r²SCAN+rVV10 gives NbSe2Cl2 (P-1, #2) (at 300 K) a lattice thermal conductivity within one 100 nm grain (a) of 3.2 W/(m K), a lattice thermal conductivity within one 100 nm grain (b) of 4.4 W/(m K) and a lattice thermal conductivity within one 100 nm grain (c) of 1.1 W/(m K). r²SCAN predicts that Re25Ga4 (I-43m) has a magnetic moment of 0.00 μB per atom. r²SCAN gives Ba4PtGa3 (Pmm2, #25) a calculated band gap with spin-orbit coupling of 0.00 eV. GGA-PBEsol predicts that Al4ZrTi2O12 (R-3, #148) (-3% uniaxial strain along [11-20]) has an energy relative to the unstrained cell of 8.214 meV/atom and a uniaxial stress, positive in tension of -8.765 GPa. r²SCAN predicts that PtAuZn (P2/m) has a resistivity times mean free path along worst axis of 17.2 ×10⁻¹⁶ Ω m². r²SCAN+rVV10 gives Sr2AgPbCl8 (P-1, #2) a volume of 27.2 Å³ per atom. r²SCAN gives Fe5Zn3 (Cmmm) a magnetisation of 1.52 T and a spin polarisation at Fermi level of -52 %. r²SCAN+rVV10 gives Zr3Cd (Pm-3m, #221) (no spin) a volume of 21.8 Å³ per atom. r²SCAN+rVV10 predicts that Rb3CePu2S6 (C2/m) has a nearest neighbours (Pu–S) of 2.82 Å, a nearest neighbours (Ce–S) of 2.87 Å and a nearest neighbours (Rb–S) of 3.31 Å. r²SCAN predicts that AgGa3 (Pmm2, #25) has a plasma frequency of 7.99 eV, a rms Fermi velocity of 12.5 ×10⁵ m/s, a resistivity times mean free path of 10.3 ×10⁻¹⁶ Ω m², a lowest plasma frequency of 6.02 eV, a highest plasma frequency of 9.58 eV and a resistivity times mean free path along best axis of 7.47 ×10⁻¹⁶ Ω m². MACE-MPA-0 (machine-learned potential) predicts that TaPd3 (Pmmn, #59) has a formation energy of -0.47 eV per atom. In experiments on TaPd3 (I4/mmm), the formation enthalpy is -144.4 kJ/mol (direct synthesis calorimetry at 1473 K). r²SCAN+U predicts that MnGaTeO6 (C2/c) has an electrons per atom (filled shells, Te 5s) of 0.7, a band centre from the valence band top (filled shells, Te 5s) of -9.98 eV, an electrons per atom (filled shells, Te 5p) of 1.2, a band centre from the valence band top (filled shells, Te 5p) of -5.88 eV, an electrons per atom (filled shells, O 2p) of 5.0 and a band centre from the valence band top (filled shells, O 2p) of -3.13 eV. r²SCAN predicts that HfTeO5 (C2/c) (at 300 K) has a median speed (heat carriers along the best direction) of 4.7 km/s and a median lifetime (heat carriers along the best direction) of 7.5 ps. r²SCAN+D3(BJ)-ATM gives CdS (R3m, #160) a lowest optical phonon at the zone centre (negative if imaginary) of 37.53 cm⁻¹, a mean electronic relative permittivity of 5.426 and a long-wavelength refractive index (mean over directions) of 2.329. As measured, CdS (P63mc) has an electronic permittivity of 5.2 and a refractive index of 2.5 (visible spectrum). HSE gives distorted trirutile CrTa2O6 a sizes of the largest moments within atomic spheres (Cr) of 3.12 μB. r²SCAN+U predicts that SrNp(PO4)2 (Cmce, #64) has an electrons per atom (filled shells, Np 6d) of 1.4, a band centre from the valence band top (filled shells, Np 6d) of -4.43 eV, an electrons per atom (filled shells, Np 5f) of 3.6, a band centre from the valence band top (filled shells, Np 5f) of -0.81 eV, an electrons per atom (filled shells, P 3p) of 1.0 and a band centre from the valence band top (filled shells, P 3p) of -5.37 eV.